Calculated properties

When CeYAc₂O₆ in P2₁/c is calculated with r2SCAN+U, the absolute value of the spin moment μ_S at the Ce site (SOC included) is 0.92 μ_B and the total spin moment (SOC included) is 0.99 μB per formula unit.

When Y₂Bi₂O₇ in Cm is calculated with r²SCAN, the electron Fröhlich coupling constant is 4.95, the electron-polaron binding energy E_b is 219 meV, the Fröhlich α (holes) is 5.26, the binding energy of the hole polaron is 231 meV and the mean energy of the longitudinal polar phonons is 40 meV.

When Cu₂CdSnS₄ in C2 is calculated with rev-vdW-DF2, the enthalpy of formation is -0.4 eV atom⁻¹.

We ran r2SCAN+rVV10 on a film of lanthanum tantalate (100) [P2₁/c] on zinc sulfide (110) [F4̄3m] and found that its ideal work of separation (W_sep) is 1.05 J/m2, its shortest distance across the interface is 1.99 Å and its dipole-induced potential shift at the interface is -2.36 eV.

We ran r2SCAN with HSE06 band edges on V_{O} in KZn₂(BO₃)Cl₂ in R32 (at the defect's most favorable μ limit) (remark: further charges may be stable) and found that its midgap formation energy is 1.97 eV.

When CeAgVO₅ in C2/c is calculated with r²SCAN, the minimum vanadium–oxygen bond distance d_min is 1.70 Å, the minimum cerium–oxygen bond distance d_min is 2.15 Å and the minimum silver–oxygen bond distance d_min is 2.17 Å.

When silicon diselenide (110) [Ibam] with a potassium bismuthide (101̄0) [P6₃/mmc] overlayer is calculated with r2SCAN+rVV10 with HSE06 band edges, the band offset VBM(K₃Bi) − VBM(SiSe₂) is 2.39 eV.

We ran r²SCAN on CaBeSiO4 in Cm and found that its m_e* at 7° from the ab-plane normal is 0.53 m0, its b-axis electron effective mass is 0.55 m0 and its electron effective mass in a direction tilted 7 degrees from the a axis is 0.60 m0.

When Se_{S} in HfS₃ in P2₁/m (Wyckoff 2e, fractional coordinates (0.62, 0.25, 0.83), defect formation energy minimized over allowed chemical potentials) is calculated with r2SCAN+rVV10 with HSE06 band edges, the formation energy at the VBM for charge state +1 is 0.39 eV, the formation energy at the VBM for charge state 0 is 0.14 eV, the formation energy at the VBM for charge state -1 is 2.18 eV and the formation energy at the VBM for charge state -2 is 4.44 eV.

When BiSe₂ in C2/m is calculated with r2SCAN+rVV10, the ratio of bulk to shear moduli (K/G) is 1.89, the longitudinal sound velocity v_L is 2.73 km s⁻¹, the transverse acoustic velocity is 1.52 km s⁻¹, the mean acoustic wave velocity is 1.69 km s⁻¹, the Debye temperature is 166 K and the amorphous limit of the lattice thermal conductivity is 0.35 W/m-K.

We ran HISS on delta-AuSn in P63/mmc (+2% uniaxial strain along [1-100]) and found that its cell volume per atom is 23 Å3/atom. Experimentally, unstrained AuSn (P63/mmc) has a volume of 22.35 Å³/atom (diffraction).

We ran r2SCAN+rVV10 on P63mc ZnS(10-10) [4H polytype] on P-4m2 InGaP2(001) [zincblende (100)] and found that its ideal work of separation (W_sep) is 0.660 J/m2, its shortest distance across the interface is 2.33 Å and its dipole-induced potential shift at the interface is 0.491 eV.

We ran PBE0 on C₄H₁₀N₂S₄ in P2₁/c (under 2 GPa) and found that its calculated energy band gap is 1.9 eV.

We ran r²SCAN on Mo₅SiP₂ in Immm and found that its ratio of absorption cross-section to particle volume for a small sphere suspended in water at wavelengths of 400 to 700 nm is 9.2 μm²/μm³ and its ratio of absorption cross-section to particle volume for a small sphere suspended in water at wavelengths of 700 to 1350 nm is 5.1 μm²/μm³.

We ran r²SCAN on Sc₄NiBi₂ in I4/mcm and found that its mean Bader basin volume V_Bader of Sc is 13.0 Å³, its mean Bader basin volume V_Bader of Ni is 24.9 Å³ and its mean Bader basin volume V_Bader of Bi is 44.2 Å³.

When VTeSe₄ in P1̄ is calculated with r2SCAN+rVV10, the mean Bader basin volume V_Bader of V is 9.4 Å³, the mean Bader basin volume V_Bader of Te is 35.5 Å³ and the mean Bader basin volume V_Bader of Se is 26.2 Å³.